Computed values

compound & space group & system & theory & remark & result & lab value \\
\hline
Bi$_2$O$_2$Se & I4/mmm, No. 139 & external pressure of 10 GPa & GGA-PBEsol & - & frequency of the lowest Γ-point optical mode (negative values denote imaginary frequencies) 78.92 1/cm; average linear CTE at 300 K 8.947 ×10⁻⁶ K⁻¹; α$_{⊥c}$(300 K) 8.639 ×10⁻⁶ K⁻¹; α$_c$ at 300 K 9.562 ×10⁻⁶ K⁻¹; overall Grueneisen parameter (T = 300 K) 1.640; C$_p$ at 300 K 111.00 J/(mol K) & Bi2O2Se (I4/mmm) at ambient pressure: linear thermal expansion coefficient = 28.2 10⁻⁶/K (along c, 298 to 398 K, X-ray diffraction) \\
CuIn$_4$ & I4/mmm, No. 139 & - & r²SCAN & - & cohesive energy of the solid 2.72 eV per atom; electronic density of states at the Fermi level N(E$_F$) 0.34 per eV per atom; band value of the electronic specific heat coefficient 3.95 mJ/(mol K²); theoretical density 7.31 g cm⁻³ & - \\
Ti$_2$Ta$_3$Ru & P6$_3$/mmc, No. 194 & - & r²SCAN & - & ΔE$_{hull}$ 186 meV per atom; cohesive energy of the solid 6.70 eV per atom; electronic density of states at the Fermi level N(E$_F$) 0.41 per eV per atom; band value of the electronic specific heat coefficient 5.88 mJ/(mol K²); theoretical density 11.49 g cm⁻³; heat of formation with spin-orbit effects included -0.110 eV per atom & - \\
TiIn$_3$ & I4/mmm, No. 139 & - & PBEsol+DMFT & - & Sommerfeld constant 5.664 mJ/(mol K²) & - \\
PrPm$_2$In$_3$Te$_6$ & C2/m, No. 12 & - & r2SCAN+rVV10 & 4f levels left out & ΔE$_{hull}$ 41 meV per atom; electronic density of states at the Fermi level N(E$_F$) 0.02 per eV per atom; band value of the electronic specific heat coefficient 0.7 mJ/(mol K²); theoretical density 6.14 g cm⁻³; heat of formation with spin-orbit effects included -1.141 eV per atom & - \\
ErPdAsP & P4/nmm, No. 129 & - & PBEsol+DMFT & - & Sommerfeld constant 6.972 mJ/(mol K²) & - \\
InPS$_2$Se$_2$ & P1, No. 1 & - & r²SCAN & - & frequency of the lowest Γ-point optical mode (negative values denote imaginary frequencies) 62.74 1/cm; average linear CTE at 300 K 13.40 ×10⁻⁶ K⁻¹; overall Grueneisen parameter (T = 300 K) 0.592; C$_p$ at 300 K 134.28 J/(mol K); entropy S at T = 298.15 K 200.04 J/(mol K) & - \\
ScIn7 & Fm-3m & - & r²SCAN & - & cohesive energy of the solid 2.75 eV per atom; electronic density of states at the Fermi level N(E$_F$) 0.47 per eV per atom; band value of the electronic specific heat coefficient 8.88 mJ/(mol K²); theoretical density 7.15 g cm⁻³ & - \\
AuGeBi & C2, No. 5 & - & r2SCAN+rVV10 & - & ΔE$_{hull}$ 87 meV per atom; cohesive energy of the solid 3.39 eV per atom; electronic density of states at the Fermi level N(E$_F$) 0.13 per eV per atom; band value of the electronic specific heat coefficient 0.93 mJ/(mol K²); theoretical density 10.32 g cm⁻³; heat of formation with spin-orbit effects included 0.101 eV per atom & - \\
Mo$_2$VS$_3$Se$_3$ & Cm, No. 8 & - & PBEsol+DMFT & - & Sommerfeld constant 13.725 mJ/(mol K²) & - \\
Ba$_2$Sn & Pnma, No. 62 & - & r²SCAN & - & heat capacity C$_v$ at 50 K 52.8 J/(mol K); heat capacity C$_v$ at 100 K 68.1 J/(mol K); heat capacity C$_v$ at 200 K 72.9 J/(mol K); heat capacity C$_v$ at 298 K 74.1 J/(mol K); heat capacity C$_v$ at 600 K 74.7 J/(mol K); heat capacity C$_v$ at 1000 K 74.7 J/(mol K) & - \\
FeNi3 & Pmmn & - & r²SCAN & - & ΔE$_{hull}$ 37 meV per atom; cohesive energy of the solid 4.75 eV per atom; electronic density of states at the Fermi level N(E$_F$) 0.71 per eV per atom; band value of the electronic specific heat coefficient 6.72 mJ/(mol K²); theoretical density 8.89 g cm⁻³ & - \\
Sc$_3$Pd$_2$CuAl$_3$ & P-62m, No. 189 & - & r²SCAN & - & ΔE$_{hull}$ 4 meV per atom; cohesive energy of the solid 4.64 eV per atom; electronic density of states at the Fermi level N(E$_F$) 0.54 per eV per atom; band value of the electronic specific heat coefficient 11.43 mJ/(mol K²); theoretical density 5.31 g cm⁻³ & - \\
Co$_2$AlSi & Fm-3m, No. 225 & ε$_{biax}$ = +1.6% in the (110) plane, all other strains zero & PBEsol+DMFT & - & Sommerfeld constant 23.132 mJ/(mol K²) & - \\
Ba4BiBr3 & Cmmm & - & r2SCAN+rVV10 & - & ΔE$_{hull}$ 47 meV per atom; cohesive energy of the solid 3.78 eV per atom; electronic density of states at the Fermi level N(E$_F$) 0.49 per eV per atom; band value of the electronic specific heat coefficient 9.28 mJ/(mol K²); theoretical density 5.39 g cm⁻³; heat of formation with spin-orbit effects included -1.783 eV per atom & - \\
V & Fddd, No. 70 & - & r²SCAN & - & ΔE$_{hull}$ 96 meV per atom; cohesive energy of the solid 4.58 eV per atom; electronic density of states at the Fermi level N(E$_F$) 1.21 per eV per atom; band value of the electronic specific heat coefficient 2.86 mJ/(mol K²); theoretical density 6.30 g cm⁻³ & V (Im-3m): cohesive energy = 510 kJ/mol, or 5.29 eV per atom, Sommerfeld coefficient = 9.82 mJ/(mol K²); V (bcc, Im-3m): density = 6.1 g/cm³ \\
SrBeBiH & R-3m & - & r2SCAN, harmonic, at constant volume & - & r2SCAN harmonic phonon heat capacity at 298 K 72.8 J/(mol K) & - \\
AgTeO$_2$(NO$_3$) & Pbcn, No. 60 & - & r²SCAN & - & entropy of lattice vibrations at 50 K 29.6 J/(mol K); entropy of lattice vibrations at 100 K 75.2 J/(mol K); entropy of lattice vibrations at 200 K 146.4 J/(mol K); entropy of lattice vibrations at 298 K 198.4 J/(mol K); entropy of lattice vibrations at 600 K 310.4 J/(mol K); entropy of lattice vibrations at 1000 K 404.0 J/(mol K) & - \\
Na$_4$HoNp$_3$N$_8$ & C2/m, No. 12 & - & r²SCAN & 4f levels left out & ΔE$_{hull}$ 0.0 meV per atom; electronic density of states at the Fermi level N(E$_F$) 0.04 per eV per atom; band value of the electronic specific heat coefficient 1.6 mJ/(mol K²); theoretical density 7.74 g cm⁻³; net moment of the non-4f electrons 2 μB per formula unit & - \\
CrAs2 & C2/m & - & PBEsol+DMFT & - & Sommerfeld constant 4.668 mJ/(mol K²) & - \\
Cu$_3$BSe$_4$ & I-42m, No. 121 & - & r2SCAN, harmonic & - & ω$_{upper}$/ω$_{lower}$ of the lowest phonon gap (r2SCAN, 1 if none) 2.14; zero-point energy (r2SCAN) 37.8 meV per atom; phonon entropy at 298 K calculated with r2SCAN 254.4 J/(mol K) & - \\
Ni$_2$PtZn$_2$ & C2/m, No. 12 & - & r²SCAN & - & ΔE$_{hull}$ 98 meV per atom; cohesive energy of the solid 3.85 eV per atom; electronic density of states at the Fermi level N(E$_F$) 0.66 per eV per atom; band value of the electronic specific heat coefficient 7.80 mJ/(mol K²); theoretical density 11.78 g cm⁻³; heat of formation with spin-orbit effects included -0.258 eV per atom & - \\
A15 Mo$_3$Ir & - & - & r²SCAN & - & average linear CTE at 300 K 7.233 ×10⁻⁶ K⁻¹; overall Grueneisen parameter (T = 300 K) 2.477; C$_p$ at 300 K 99.36 J/(mol K); entropy S at T = 298.15 K 143.72 J/(mol K) & - \\
Ca$_2$Ag$_2$Al & C2/m, No. 12 & - & r²SCAN & - & ΔE$_{hull}$ 39 meV per atom; cohesive energy of the solid 3.00 eV per atom; electronic density of states at the Fermi level N(E$_F$) 0.62 per eV per atom; band value of the electronic specific heat coefficient 7.30 mJ/(mol K²); theoretical density 4.37 g cm⁻³ & - \\
TiV$_4$Cr & P4/mmm, No. 123 & - & r²SCAN & - & ΔE$_{hull}$ 35 meV per atom; cohesive energy of the solid 4.45 eV per atom; electronic density of states at the Fermi level N(E$_F$) 0.99 per eV per atom; band value of the electronic specific heat coefficient 14.04 mJ/(mol K²); theoretical density 5.96 g cm⁻³ & - \\
AgPdF6 & P-1 & - & r²SCAN & - & heat capacity C$_v$ at 50 K 40.0 J/(mol K); heat capacity C$_v$ at 100 K 85.6 J/(mol K); heat capacity C$_v$ at 200 K 140.0 J/(mol K); heat capacity C$_v$ at 298 K 165.6 J/(mol K); heat capacity C$_v$ at 600 K 189.6 J/(mol K); heat capacity C$_v$ at 1000 K 196.0 J/(mol K) & - \\
Hf$_2$Mn$_2$Zn & Immm, No. 71 & - & PBEsol+DMFT & - & Sommerfeld constant 16.000 mJ/(mol K²) & - \\
Y$_3$RhPd$_2$In$_3$ & P-62m, No. 189 & - & r²SCAN & - & ΔE$_{hull}$ 9 meV per atom; cohesive energy of the solid 4.56 eV per atom; electronic density of states at the Fermi level N(E$_F$) 0.81 per eV per atom; band value of the electronic specific heat coefficient 17.19 mJ/(mol K²); theoretical density 7.91 g cm⁻³ & - \\
HfNiSi & Pnma, No. 62 & - & r²SCAN & - & ΔE$_{hull}$ 0.0 meV per atom; cohesive energy of the solid 6.14 eV per atom; electronic density of states at the Fermi level N(E$_F$) 0.12 per eV per atom; band value of the electronic specific heat coefficient 0.87 mJ/(mol K²); theoretical density 10.18 g cm⁻³; heat of formation with spin-orbit effects included -0.912 eV per atom & - \\
U2W3Si4 & P21/c & - & r²SCAN & - & ΔE$_{hull}$ 0.0 meV per atom; cohesive energy of the solid 6.29 eV per atom; electronic density of states at the Fermi level N(E$_F$) 0.67 per eV per atom; band value of the electronic specific heat coefficient 14.22 mJ/(mol K²); theoretical density 12.55 g cm⁻³; heat of formation with spin-orbit effects included -0.369 eV per atom & - \\
YIn$_3$Se$_4$ & R-3m, No. 166 & - & r2SCAN+rVV10 & - & heat capacity C$_v$ at 50 K 104.8 J/(mol K); heat capacity C$_v$ at 100 K 163.2 J/(mol K); heat capacity C$_v$ at 200 K 188.8 J/(mol K); heat capacity C$_v$ at 298 K 194.4 J/(mol K); heat capacity C$_v$ at 600 K 198.4 J/(mol K); heat capacity C$_v$ at 1000 K 199.2 J/(mol K) & - \\
Ca$_4$Ag$_3$Sn & Pmm2, No. 25 & - & r²SCAN & - & ΔE$_{hull}$ 64 meV per atom; cohesive energy of the solid 2.93 eV per atom; electronic density of states at the Fermi level N(E$_F$) 0.50 per eV per atom; band value of the electronic specific heat coefficient 9.44 mJ/(mol K²); theoretical density 4.55 g cm⁻³; heat of formation with spin-orbit effects included -0.406 eV per atom & - \\